triclinic Ca3 Co1 O6 Rh1 (space group P-1, No. 2) was studied in r2SCAN+U, where its magnetic moment equals 0.00 μB per atom. When Ca3 Co1 O6 Rh1 (R-3c) is measured, the saturation moment per atom is 0.3636 μB (in a saturating field, field-induced saturation magnetisation).

TaMoN2 (space group P-6m2) was studied in DFT (r2SCAN), where its magnetic moment equals 0.00 μB per atom.

trigonal Ca1 Fe1 O6 Te1 (space group P312, No. 149) (all spins aligned parallel) was studied in LDA+U, where its magnetic moment equals 0.44 μB per atom.

Within DFT (r2SCAN), tetragonal Ba2 Cl2 Fe2 O1 Se2 (space group I4/mmm, No. 139) is found to have a magnetic moment of 0.89 μB per atom.